{"compound": "β-yttrium disilicate", "system": "Sb_Si center, 1 out of 6", "method": "vdW-DF-C09", "remark": "doubtful: it includes the strain energy of another functional's geometry", "energy of substitution [eV]": 6.7}
{"compound": "NbVO4", "space_group": "I41/a, tetragonal", "method": "r²SCAN+rVV10", "heat of formation [eV per atom]": -2.9}
{"compound": "BaCaCu8", "space_group": "P6/mmm, hexagonal", "method": "r²SCAN", "net magnetic moment μ [μ_B/atom]": 0.0}
{"compound": "anatase (titanium dioxide)", "system": "(001) biaxial strain, ε = -1%", "method": "Buckingham (force field)", "elastic strain energy [meV atom⁻¹]": 3.083, "average in-plane normal stress (+ tensile, − compressive) [GPa]": -4.402}
{"compound": "Cu6CdO8", "space_group": "Fm-3m, cubic", "system": "double counting: following, kelvin: 600", "method": "PBEsol+DMFT at 600 K, paramagnetic", "E_g (DMFT, paramagnetic) [eV]": 0.0, "m*/m_band (DMFT)": 2.5, "Sommerfeld parameter γ per f.u. in dynamical mean-field theory (DMFT) [mJ/(mol K²)]": 42.3, "largest screened local moment along one axis from paramagnetic DMFT [Bohr magnetons]": 0.4, "largest DMFT instantaneous on-site magnetic moment (z component) [Bohr magnetons]": 0.87}
{"compound": "NbW3", "space_group": "Pm-3m, cubic", "method": "r²SCAN", "frequency of the lowest Γ-point optical mode (negative values denote imaginary frequencies) [cm^-1]": 101.0}
{"compound": "potassium molybdate", "space_group": "C2/m, monoclinic", "method": "r²SCAN+rVV10", "volume per atom [Å^3/atom]": 18, "observed": "volume 18.21 Å³/atom (diffraction)"}
{"compound": "Hf2B2Bi", "space_group": "P-6m2, hexagonal", "method": "GGA-PBEsol", "phonon-limited resistivity along the most conductive direction at 300 K [μΩ cm]": 14.21, "ratio of the largest to the smallest principal resistivity": 2.88, "square-wire resistivity ρ (w = 8 nm, T = 300 K) [μΩ cm]": 23.6}
{"compound": "RbNaP2O6", "space_group": "P1, triclinic", "method": "r²SCAN+rVV10", "volume per atom [Å^3/atom]": 15}
{"compound": "GaN: GaN with 1 C added and 2 N removed, in charge state −1, structure 6dc5cc", "method": "PBEsol", "E_rel (start = 0) [eV]": -4.31}
{"compound": "B2NP", "space_group": "P-4m2", "method": "GGA-PBEsol", "calculated bandgap [eV]": 0.3}
{"compound": "In4Sn", "space_group": "P3m1", "method": "GGA-PBEsol", "net magnetic moment μ [μ_B/atom]": 0.0}
{"compound": "WMoO6", "space_group": "Pmc21, orthorhombic", "system": "2D form, 2-layer", "method": "rVV10", "cleavage energy E_cl [J/m²]": 0.5}
{"compound": "B2 PtAl", "space_group": "Pm-3m", "method": "GGA-PBE", "density ρ [g/cm³]": 12.49, "ΔE vs. competing phases [meV atom⁻¹]": 115, "cohesive energy of the solid [eV per atom]": 5.41, "Fermi-level density of states [per eV per atom]": 0.33, "observed": "PtAl (P213): density 12.8 g/cm³ (X-ray)"}
{"compound": "rock-salt magnesium sulfide", "system": "at 5 GPa", "method": "GW (G0W0 from PBE)", "calculated lowest direct bandgap [eV]": 5.780}
{"compound": "famatinite Cu3SbS4", "space_group": "I-42m, tetragonal", "method": "r²SCAN+rVV10", "density ρ [g/cm³]": 4.78, "cohesive energy of the solid [eV per atom]": 3.75, "observed": "density 4.687 g/cm³ (famatinite, 299 K, X-ray density)"}
{"compound": "BaPbF6", "space_group": "R-3m", "method": "HSE06", "calculated bandgap [eV]": 5.3}
{"compound": "Li6CuN3", "space_group": "P2/c, monoclinic", "method": "r²SCAN", "density ρ [g/cm³]": 1.97, "cohesive energy of the solid [eV per atom]": 2.93}
{"compound": "TbAuHg6", "space_group": "Fm-3m, cubic", "method": "r²SCAN", "remark": "4f moments left out", "net magnetic moment μ [μ_B/atom]": 0.0}
{"compound": "TaSeS", "space_group": "P3m1", "method": "r²SCAN+D4", "sliding energy barrier [meV/Å^2]": 1.08, "sliding energy barrier (higher value if there are two interlayer gaps) [meV/Å^2]": 1.19}
{"compound": "YAuO2", "space_group": "R-3m, rhombohedral", "method": "DD-r²SCANH with spin-orbit coupling", "calculated bandgap [eV]": 3.9}
{"compound": "Cu2ZrCl6", "space_group": "P-3", "method": "HSE06", "calculated bandgap [eV]": 3.0}
{"compound": "Al2Pt", "space_group": "I4/mmm, tetragonal", "method": "rVV10", "volume per atom [Å^3/atom]": 16, "observed": "Al2Pt (Fm-3m): volume 17.20 Å³/atom (diffraction)"}
{"compound": "SrScF5", "space_group": "C2/c, monoclinic", "method": "r²SCAN+rVV10", "net magnetic moment μ [μ_B/atom]": 0.0}